Computed values

ordered CdSn0.5Si0.5As2 [I-4, No. 82], hole carriers
functional: r²SCAN+SOC
remark: The undoped crystal's own electrons and holes change the coefficient by 10 μV/K or more up to 10¹⁸ per cm³ at 600 K and up to 10¹⁹ at 900 K, and the second set's often at heavier doping and lower temperature too. Those values hang on the gap, and on giving electrons and holes the same relaxation time. r2SCAN usually makes a gap too narrow. HSE06 gives these bands a gap of 0.89 eV
maximum power factor per unit relaxation time (PF/τ) for Seebeck magnitudes ≥ 100 μV/K at 300 K: 9.6 ×10¹⁰ W/(m K² s)

CaSbS2Br [C2/m, No. 12]
functional: a hybrid's calculation of manganese's light (HSE06 ΔSCF on r²SCAN+U's structure, scaled to measurement)
emission energy Eem of Mn²⁺: 1.875 eV

CdCo2O4 spinel
functional: DFT-r2SCAN
volume per atom: 10 Å3/atom

La2NiZn [Amm2, No. 38], at 3 gigapascals
functional: DFT-HSE06
lowest zone-center optical phonon frequency (negative if imaginary): 49.26 cm⁻¹

amorphous La2O3, W on La's site
functional: DFT-HSE06
remark: this method failed its lab check; a learned potential made the glass
site-to-site standard deviation of the ε(+3/+2) transition level relative to the valence band maximum: 0.19 eV
site-to-site standard deviation of the ε(+2/+1) transition level relative to the valence band maximum: 0.22 eV
site-to-site standard deviation of the ε(+1/0) transition level relative to the valence band maximum: 0.09 eV
site-to-site standard deviation of the ε(0/-1) transition level relative to the valence band maximum: 0.17 eV
site-to-site standard deviation of the ε(+3/+1) transition level relative to the valence band maximum: 0.14 eV

Sc4PS3 [Cmmm, No. 65]
functional: DFT-r2SCAN
mean Bader effective charge QB of Sc: 1.66 e
mean Bader effective charge QB of P: -1.96 e
mean Bader effective charge QB of S: -1.56 e

K2PtO2 [Immm, No. 71]
functional: DFT-r2SCAN
Bader volume averaged over K sites: 17.5 Å3
Bader volume averaged over Pt sites: 20.2 Å3
Bader volume averaged over O sites: 13.4 Å3

Rb2YGaSi4O12 [C2/c, No. 15]
functional: DFT-r2SCAN
volume per atom: 15 Å3/atom
measured: volume = 15.22 Å³/atom (293 K, diffraction)

Ru2B3C [Fmm2, No. 42]
functional: MACE-MPA-0 (machine-learned potential)
formation enthalpy: 0.0 eV per atom

LiYSe2 [R3m, No. 160]
functional: WC
calculated lowest direct band-gap energy E_dir: 2.280 eV

ZrZn3 (0001) surface [P63/mmc, No. 194], 4.3 Å slab
functional: HISS
calculated Eg: 0.0 eV

NaTaOCl4 [C2/m, No. 12], free-standing 2D crystal, 2L
functional: HSE06+D3
remark: doubtful: the cells may differ in a second way, such as a distortion that only some of them made, so their differences needn't come from the stated change
cleavage energy Ecl: 0.1 J/m2

ordered HgI2Br0.5Cl0.5 [P1, No. 1]
functional: r²SCAN+D3(BJ)
formation enthalpy: -0.6 eV per atom

NbAs [I41md, No. 109], neutral vacant As site (Va(As)), As-rich regime
functional: DFT-r2SCAN
formation energy without structural relaxation: 4.44 eV
total moment difference (final − initial): 0.0 Bohr magnetons

Sr2Ag3Zn2 [C2/m, No. 12]
functional: DFT-r2SCAN
formation enthalpy: -0.2 eV per atom

SrBi2IrO6 [P21/c, No. 14]
functional: DFT-r2SCAN
convex hull distance ΔE_hull: 65 meV atom⁻¹
E_coh: 4.57 eV per atom
crystallographic density Dx: 8.90 g/cm3
formation energy per atom including spin-orbit coupling: -1.451 eV per atom

LaAg2Pb2 [I4/mmm]
functional: DFT-r2SCAN
crystallographic density Dx: 9.620 g/cm3
average nearest-neighbor distance ⟨dNN⟩: 2.987 angstrom
lattice parameter a: 4.608 angstrom
c-axis lattice parameter: 12.50 angstrom
average distance from the Pb site to its 5 nearest neighbors: 2.858 angstrom

ZrAgGa [P-62m, No. 189]
functional: DFT-r2SCAN
reflectivity at 450 nm: 56 %
reflectivity at 550 nm: 55 %
reflectivity at 633 nm: 55 %
reflectivity at 650 nm: 55 %

2H-AlN, substitutional Ca on the Al site next to substitutional S on the N site (Ca(Al)–S(N))
functional: DFT-r2SCAN
charge-state transition level (+/2+) referenced to the VBM: -0.23 eV
charge-state transition level (0/+) referenced to the VBM: 0.36 eV

I41md NbAs(103) on P63/mmc Mg3BN3(10-10)
functional: r²SCAN+rVV10
remark: this method failed a lab check: work of separation
ideal work of separation: 1.34 J/m2

Y3CuGeS7 [P63, No. 173]
functional: DFT-r2SCAN
electron-phonon contribution to the band gap temperature coefficient at 300 K (fixed lattice): -0.73 meV/K
fixed-lattice el-ph contribution to ΔEg(ZPR): -177 meV
fixed-lattice el-ph ΔEg(300 K) including ZPR: -313 meV

wurtzite GaN [P63mc], interstitial N next to interstitial N
functional: DFT-HSE06
remark: shallow levels aren't counted
highest charge state in which the defect is stable: 2 e
most negative stable charge state: 0 e

CaAg5Al2 [Immm, No. 71]
functional: DFT-r2SCAN
bulk elastic modulus: 72 GPa

Mg2TaN3 (100) surface [C2/c, No. 15], MgN-terminated, with TaN beneath, from the bulk band edges
functional: DFT-HSE06
CBM depth below vacuum: 1.7 eV

Zn3InAlSe6 [R3]
functional: r²SCAN+rVV10 and r²SCAN
frequency of the strongest IR mode: 363 cm⁻¹
integrated molar absorption coefficient of the strongest IR band: 593 km/mol
summed IR intensity ΣI_IR: 2284 km/mol
highest longitudinal-optic (LO) polar mode frequency: 377 cm⁻¹

ordered Hf0.5Zr0.5RhSb [R3m, No. 160]
functional: DFT-r2SCAN
Kurtz–Perry effective second-harmonic generation coefficient dKP: 44.9 pm/V
maximum second-order NLO coefficient d for co-polarized fundamental and SH waves: 62.1 pm/V
Miller's rule coefficient Δ: 0.017 pm/V

lambda-Ta2O5 [Pbam]
functional: r²SCANh
static dielectric constant: 54
measured: Ta2O5 (phase not stated): static permittivity = 26

Rh2MoO6 [P42/mnm], (110) surface, ending in O (out of 3 O) over 2 O (out of 3 O) and Rh4Mo2O6
functional: DFT-r2SCAN
outward displacement of the outermost O atoms relative to the slab centre: 0.04 angstrom

Rb5NaBi2 [P63/mmc]
functional: r²SCAN+rVV10
formation enthalpy: -0.4 eV per atom

C15H15NO5 [P-1, No. 2]
functional: r²SCAN+rVV10
distance between the nearest carbon and hydrogen atoms: 1.08 angstrom
distance between the nearest carbon and oxygen atoms: 1.21 angstrom
shortest C–C distance: 1.35 angstrom
distance between the nearest carbon and nitrogen atoms: 1.39 angstrom

Ta2NiZn3 [P63/mmc, No. 194]
functional: DFT-r2SCAN
bare plasma frequency ωpl: 3.11 eV
√⟨v_F²⟩: 2.87 ×10⁵ m/s
figure of merit ρ0λ: 16.8 ×10⁻¹⁶ Ω m²
minimum plasma energy ħω_p: 3.05 eV
ħω_p (max): 3.21 eV
ρλ along the most favorable axis: 15.1 ×10⁻¹⁶ Ω m²

CrGe3 [Cmmm]
functional: DFT-r2SCAN
crystallographic density Dx: 5.49 g/cm3
ΔE vs. competing phases: 87 meV atom⁻¹
E_coh: 3.70 eV per atom
N(EF): 0.17 per eV per atom